DFT results

C11b Ti2Pd by r²SCAN -> thermal pressure at 300 K (a) 4.3 MPa/K, thermal pressure at 300 K (b) 4.3 MPa/K, thermal pressure at 300 K (c) 4.9 MPa/K
Zr3PdZn2 (P4/mmm) by HISS -> density of states within about 0.2 eV of the Fermi level 0.664 states/eV per atom
GeV2O6 (P-1) by r²SCAN+U -> elastic constant (C24) 14.0 GPa, elastic constant (C25) 12.5 GPa, elastic constant (C26) -22.4 GPa, elastic constant (C34) 58.6 GPa, elastic constant (C35) 24.2 GPa, elastic constant (C36) -12.2 GPa
MgSiO3 orthopyroxene, Si-site P, 8c site (0.05, 0.73, 0.66) by r²SCAN with HSE06 band edges -> emission width at 300 K (hole capture at charge 0) 1.18 eV
Co7Ni (Fm-3m) by r²SCAN -> density 9.09 g/cm³, energy above competing phases 17 meV/atom, cohesive energy 4.71 eV/atom, states at Fermi level 0.77 per eV per atom
GeS2 (I-42d), Ge-site As by r²SCAN with HSE06 band edges -> zero phonon line (electron capture at charge +1) 1.88 eV, relaxation energy (electron capture at charge +1) 0.76 eV, mean phonon energy (electron capture at charge +1) 40 meV, lower bound on the Huang Rhys factor (electron capture at charge +1) 19.0, classical barrier to nonradiative capture (electron capture at charge +1) 0.41 eV, emission peak if radiative (electron capture at charge +1) 1.12 eV
Cd5HgS4Se2 (C2) by PET-OMat-S+D3(BJ) (machine-learned potential) -> formation energy -0.51 eV per atom
Y2Fe14B (P42/mnm) by LDA -> volume 11.5 Å³ per atom; vs measured: volume 13.54 Å³/atom (diffraction)